Formula  Space group  Case  measured  Functional  Remark  Result
V$_{2}$NiAu intermetallic  No. 123  -  -  DFT (r2SCAN)  -  ⟨ε$_{2}$^inter⟩ (800–2500 nm) 49
Bi$_{3}$AsTe$_{6}$  No. 160  -  -  r²SCAN+D3(BJ)  -  average electron effective mass 0.16 m₀
TaNb$_{4}$ intermetallic  No. 87  (110) slab, top layer Nb, then Nb and Ta  -  DFT (r2SCAN)  -  surface energy γ 2.42 J m⁻²
La$_{4}$GeSbN  No. 63  -  -  r²SCAN+rVV10  -  total spin magnetization with SOC 1.18 μB per formula unit
bismuth indium telluride BiIn$_{3}$Te$_{2}$  No. 139  -  -  r²SCAN+rVV10  -  g(E$_{F}$) 0.33 per eV per atom
C$_{16}$H$_{11}$NO$_{3}$  No. 2  -  -  r²SCAN+rVV10  -  energy separation between the two highest valence bands 0.03 eV
scandium molybdenum aluminum carbide Sc$_{2}$Mo$_{4}$Al$_{3}$C$_{3}$  No. 63  -  -  DFT (r2SCAN)  -  reflectivity for light of wavelength 450 nm 45 %; reflectivity for light of wavelength 550 nm 50 %; reflectivity for light of wavelength 633 nm 53 %; reflectivity for light of wavelength 650 nm 53 %
lanthanum gallium oxide La$_{4}$Ga$_{2}$O  No. 139  -  -  DFT (r2SCAN)  metallic, and in good metals electrons carry most of the heat  B/G ratio 2.37; longitudinal wave velocity 3.91 km s⁻¹; shear sound velocity 2.03 km s⁻¹; average speed of sound 2.28 km s⁻¹; Debye temp. 224 K; minimum lattice thermal conductivity 0.48 W/mK
yttrium chromium carbide YCr$_{2}$C$_{2}$  No. 70  -  -  DFT (r2SCAN)  -  yttrium 4d density of states at the Fermi energy per eV per yttrium atom 0.28; chromium 3d density of states at the Fermi energy per eV per chromium atom 0.67; carbon 2p density of states at the Fermi energy per eV per carbon atom 0.072
YOF  P21/c  interstitial O, in the growth that favours it most  -  r²SCAN with HSE06 band edges  -  defect formation energy of the +2 charge state for E$_{F}$ at the valence band edge 0.84 eV; defect formation energy of the +1 charge state for E$_{F}$ at the valence band edge 1.38 eV; defect formation energy of the 0 charge state for E$_{F}$ at the valence band edge 2.23 eV; defect formation energy of the -1 charge state for E$_{F}$ at the valence band edge 4.61 eV; defect formation energy of the -2 charge state for E$_{F}$ at the valence band edge 6.72 eV
Ca$_{6}$GeO$_{8}$  No. 225  -  -  r²SCAN+D3(BJ)-ATM  doubtful: it includes the strain energy of another functional's geometry  formation energy -3.01 eV atom⁻¹
cubic ZrO$_{2}$(111)/InN(0001)A interface  -  -  -  r²SCAN+rVV10  -  W$_{sep}$ 0.81 J m⁻²; shortest distance across the interface 1.49 Å; interface dipole potential -0.30 eV
rubidium sodium gold arsenide Rb$_{3}$NaAu$_{2}$As$_{2}$  No. 6  -  -  r²SCAN + SOC  -  spin splitting ΔE$_{VB}$ 4 meV; valence-band spin-splitting coefficient α 0.10 eV Å; spin-orbit-induced spin splitting in the conduction band 16 meV; conduction-band spin-splitting coefficient α 0.60 eV Å
rubidium rhenium chloride RbReCl$_{4}$  No. 63  -  -  r²SCAN+rVV10  -  E_above_hull 46 meV per atom; cohesive energy (E$_{coh}$) 3.76 eV atom⁻¹; crystallographic density D$_{x}$ 4.45 g/cm³; ΔE$_{f}$ with SOC -1.404 eV atom⁻¹
barium bismuth oxide Ba$_{10}$Bi$_{4}$O$_{3}$  No. 139  -  -  r²SCAN+rVV10  -  stiffness coefficient c$_{11}$ 72.7 GPa; stiffness coefficient c$_{12}$ 24.6 GPa; stiffness coefficient c$_{13}$ 25.6 GPa; stiffness coefficient c$_{33}$ 58.2 GPa; stiffness coefficient c$_{44}$ 19.2 GPa; stiffness coefficient c$_{66}$ 23.3 GPa
Ni$_{2}$La$_{3}$O$_{7}$-2222  No. 63  -  -  r²SCAN+U  may be too low, without LO-TO splitting  maximum phonon frequency 617 cm⁻¹
rubidium manganese uranium sulfide Rb$_{2}$MnU$_{2}$S$_{6}$  No. 12  -  -  r²SCAN+rVV10  -  manganese 3d density of states at the Fermi energy per eV per manganese atom 0.009; uranium 6d density of states at the Fermi energy per eV per uranium atom 0.059; uranium 5f density of states at the Fermi energy per eV per uranium atom 0.89; sulfur 3p density of states at the Fermi energy per eV per sulfur atom 0.036
Rh4Bi4Se3S  R3  -  -  DFT (r2SCAN)  -  hole conductivity effective mass (directional harmonic mean) 0.337 m₀; highest Γ-point phonon frequency of the simulation cell 289.9 cm⁻¹; excess enthalpy over a mechanical mixture of P213 RhBiSe and P213 RhBiS 6.261 meV per atom
Pbcn MgTe2O5(001) on Pm-3m Sr3BiN(110)  -  -  -  r²SCAN+rVV10 with HSE06 band edges  -  valence band offset (film relative to the substrate) -2.34 eV; conduction band offset (film relative to the substrate) 0.21 eV
CsPrCdTe3  Cmcm  -  density = 5.515 g/cm³ (orthorhombic, calculated from X-ray cell)  r²SCAN+rVV10  -  modulus of rigidity 12.5 GPa; modulus of elasticity 31.2 GPa; Poisson's ratio 0.24; crystallographic density D$_{x}$ 5.50 g/cm³; modulus of hydrostatic compression 19.0 GPa; elastic anisotropy index Aᵁ 1.6
MgKBN$_{2}$  No. 119  -  -  hybrid DFT (HSE06)  -  computed E$_{g}$^dir 2.442 eV
TeO2  Fdd2  -  TeO2 (alpha-TeO2 tetragonal, P41212): highest zone-centre phonon = 784 cm⁻¹ (single crystal, polarized Raman)  hybrid DFT (HSE06)  without LO-TO splitting  ω$_{max}$(Γ) 791 cm⁻¹
K2Cr2USe6  C2/m  -  -  r²SCAN+rVV10  -  magnetic moment 0.73 μB per atom
Ra$_{2}$MgBi$_{2}$ intermetallic  No. 72  -  -  r²SCAN+rVV10  -  computed electronic band gap 0.88 eV
wurtzite CuI  No. 186  -  -  r²SCAN + SOC  -  intrinsic a-axis conductivity normalised by the relaxation time τ at 900 K 0.00017 ×10¹⁸ per Ω m s; σ$_{cc}$/τ at zero doping and T = 900 K 0.00019 ×10¹⁸ per Ω m s
cerium platinum silicide CePtSi  No. 109  under an applied pressure of 4.5 GPa  -  DFT-PBEsol  -  mean atomic volume 19.5 Å^3/atom
CeAu4Cd2  I4/mmm  -  -  DFT (r2SCAN)  -  mean atomic volume 20.5 Å^3/atom
Pd2CuSn  P4/mmm  -  -  DFT (r2SCAN)  -  mean atomic volume 15.4 Å^3/atom
MgCuAl$_{2}$ intermetallic  No. 63  -  -  DFT (r2SCAN)  -  Cu 3d orbital occupancy per atom 9.7; normalized first moment of the occupied Cu 3d projected density of states about E$_{F}$ -4.13 eV; Al 3p orbital occupancy per atom 2.7; normalized first moment of the occupied Al 3p projected density of states about E$_{F}$ -3.51 eV
Ca$_{2}$SeCl$_{2}$  No. 166  -  -  r²SCAN+rVV10  -  E_above_hull 24 meV per atom; cohesive energy (E$_{coh}$) 4.55 eV atom⁻¹; crystallographic density D$_{x}$ 2.84 g/cm³
Y5AsSe4  Immm  -  -  HSE03  -  mean atomic volume 23.8 Å^3/atom
Mg$_{4}$Hg$_{3}$Sn intermetallic  No. 123  -  -  DFT (r2SCAN)  -  magnetic moment 0.00 μB per atom